Simulation summary

We ran DFT-r2SCAN on CaSnZnCdO4 in No. 6 and found that its electron band mass is 0.42 mₑ.
When barium thorium silver selenide (Ba$_{2}$ThAg$_{2}$Se$_{5}$) in C2/m is calculated with HISS, the computed bandgap is 2.0 eV.
When Cs2NaAgF6 in Fm-3m (at 300 K) is calculated with DFT-r2SCAN, the 50% thermal conductivity accumulation frequency is 36 1/cm and the 90% thermal conductivity accumulation frequency is 82 1/cm.
We ran r2SCAN+SOC on Pb4S2SeTe in P4mm and found that its average volume per atom is 30 Å3/atom.
We ran DFT-r2SCAN on orthorhombic perovskite OsNaO$_{3}$ and found that its valence-band separation E$_{v1}$ − E$_{v2}$ within the VBM spin channel is 0.00 eV.
When Mo$_{3}$TiSi$_{2}$C$_{6}$ in P3m1 is calculated with r2SCAN+rVV10, the computed bandgap is 0.0 eV.
When a neutral vacant P site in CaZr$_{4}$(PO$_{4}$)$_{6}$ (calcium zirconium phosphate) in R$\bar{3}$ (P-rich conditions) is calculated with DFT-r2SCAN, the formation energy without structural relaxation is 17.68 eV and the Δμ$_{tot}$ is 1 μB.
When AgGe$_{2}$AsSe$_{6}$ in C2/c is calculated with r2SCAN+rVV10, the mean Bader effective charge Q$_{B}$ of Ag is 0.36 e, the mean Bader effective charge Q$_{B}$ of Ge is 0.98 e, the mean Bader effective charge Q$_{B}$ of As is 0.63 e and the mean Bader effective charge Q$_{B}$ of Se is -0.49 e.
We ran DFT-r2SCAN on Zr2Fe in Cmcm (remark: doubtful) and found that its softest optical mode frequency at q = 0 (negative if unstable) is 85.45 1/cm.
When mercury zinc selenide (HgZnSe$_{2}$) in Pmn2$_{1}$ (T = 300 K) is calculated with r2SCAN+rVV10, the frequency at which the normalised accumulated lattice thermal conductivity for 100 nm crystallites reaches 50% is 60 1/cm and the frequency at which the normalised accumulated lattice thermal conductivity for 100 nm crystallites reaches 90% is 106 1/cm.
We ran MACE-MPA-0 (machine-learned potential) on niobium ruthenium oxide (NbRuO$_{4}$) in Pmn2$_{1}$ (superlattice, 2/2 stacking) and found that its E$_{f}$ is -1.9 eV/atom.
When barium lanthanum indium selenide (Ba$_{3}$LaInSe$_{6}$) in R$\bar{3}$c is calculated with r2SCAN+rVV10, the ab-plane effective electron mass is 0.42 mₑ and the c-axis electron effective mass is 0.32 mₑ.
We ran DFT-r2SCAN on rhodium zinc germanide (Rh$_{3}$Zn$_{2}$Ge) in Cmmm and found that its average volume per atom is 13 Å3/atom.
When SnSe$_{2}$ (tin diselenide) in Fdd2 is calculated with MACE-MPA-0 (machine-learned potential), the average volume per atom is 32 Å3/atom. In experiments on SnSe2 (P-3m1), the volume is 25.74 Å³/atom (diffraction).
When NbHfSi$_{2}$As$_{2}$ in P4mm is calculated with DFT-PBEsol, the softest optical mode frequency at q = 0 (negative if unstable) is 104.7 1/cm, the phonon resistivity ρ$_{ph}$ perpendicular to c at T = 300 K is 14.47 uOhm cm, the phonon-limited electrical resistivity ρ$_{c}$ at 300 K is 67.04 uOhm cm, the λ$_{ep}$ is 0.226 and the mean free path of electrons at 300 K is 12.86 nm.
When simmonsite AlLiNa$_{2}$F$_{6}$ is calculated with DFT-r2SCAN, the nearest-neighbour Al–F distance is 1.81 Å, the nearest-neighbour Li–F distance is 2.00 Å and the nearest-neighbour Na–F distance is 2.28 Å.
When Ag2Zn3Al4 in P3m1 is calculated with DFT-r2SCAN, the DOS at the Fermi level is 0.29 per eV per atom.
When sodium copper titanium sulfide (NaCu$_{3}$TiS$_{4}$) in P$\bar{4}$3m is calculated with DFT-HSE06, the computed bandgap is 2.7 eV.
We ran DFT-HSE06 on electrons in PrTeCl in P4/nmm and found that its maximum PF/τ at 300 K is 2.9 ×10¹⁰ W/(m K² s), its maximum PF/τ at 600 K is 8.0 ×10¹⁰ W/(m K² s) and its maximum PF/τ at 900 K is 14 ×10¹⁰ W/(m K² s).
We ran DFT-r2SCAN on sodium palladium sulfide (NaPd$_{2}$S$_{3}$) in P$\bar{3}$m1 and found that its S NQCC (absolute value) is 7.90 MHz and its highest-frequency S NQR line is 4.22 MHz.
We ran DFT-r2SCAN on Ba3Au8 in Immm and found that its imaginary dielectric function ε$_{2}$ (interband only) at 0.5 eV is 49, its imaginary dielectric function ε$_{2}$ (interband only) at 0.75 eV is 32, its imaginary dielectric function ε$_{2}$ (interband only) at 1 eV is 24, its imaginary dielectric function ε$_{2}$ (interband only) at 1.25 eV is 19, its imaginary dielectric function ε$_{2}$ (interband only) at 1.5 eV is 19 and its imaginary dielectric function ε$_{2}$ (interband only) at 2 eV is 10.
When N on S's site in kesterite Ag2ZnGeS4 in I-4 is calculated with r2SCAN with HSE06 band edges, the trap level E$_{t}$ − E$_{v}$ (-/0) is 0.75 eV and the trap depth E$_{c}$ − E$_{t}$ (-/0) is 1.40 eV.
We ran DFT-r2SCAN on scandium palladium antimonide (ScPd$_{2}$Sb) in Pmmn and found that its resistivity–mean free path product along the worst axis is 86.1 ×10⁻¹⁶ Ω m².
When intermetallic La$_{2}$Ir$_{3}$CuAl$_{4}$ in P$\bar{4}$m2 is calculated with DFT-r2SCAN, the average volume per atom is 19 Å3/atom.
We ran DFT-r2SCAN on intermetallic Sc$_{7}$Pt$_{3}$ in P6$_{3}$mc and found that its magnetization M is 0.3 μB/atom.
When intermetallic LaY$_{2}$Ga$_{4}$ in Immm is calculated with DFT-r2SCAN, the E$_{f}$ is -0.8 eV/atom.
We ran r2SCAN+U on La2Cu2O5 in P-1 and found that its magnetization M is 0.0 μB/atom.
When LiAgAl2Te4 in I-4 is calculated with r2SCAN+rVV10, the electron band mass is 0.30 mₑ.
When cesium mercury aluminum sulfide (CsHg$_{2}$AlS$_{4}$) in I222 is calculated with r2SCAN+rVV10, the hole effective mass along the b axis is 1.8 mₑ, the a-axis hole mass m$_{h}$,a is 2.8 mₑ and the hole effective mass along [001] is 7.1 mₑ.
When intermetallic Mo$_{2}$IrCo$_{2}$Pt$_{3}$ in Pmm2 is calculated with DFT (LDA), the D(E) averaged from about 0.2 eV below to about 0.2 eV above E$_{F}$ is 1.157 states/eV per atom, the spin polarisation of the electronic states near the Fermi level is -10.59 % and the maximum local spin moment is 1.432 μB.
We ran r2SCAN shifted to the HSE06 gap on barium strontium oxide (BaSr$_{2}$O$_{3}$) in Immm and found that its long-wavelength limit of the optical refractive index n$_{∞}$ is 1.86, its clamped-ion dielectric permittivity ε(∞) is 3.47, its 589 nm refractive index is 1.90, its double refraction at long wavelengths is 0.005, its birefringence (λ = 589 nm) is 0.006 and its ν$_{d}$ is 33.
We ran DFT-r2SCAN on SrO$_{2}$ (strontium peroxide) in C2/c ((001)-plane biaxial strain: -2.25%) and found that its average volume per atom is 15 Å3/atom. Measurements on unstrained SrO2 (I4/mmm) find a volume of 13.76 Å³/atom (diffraction).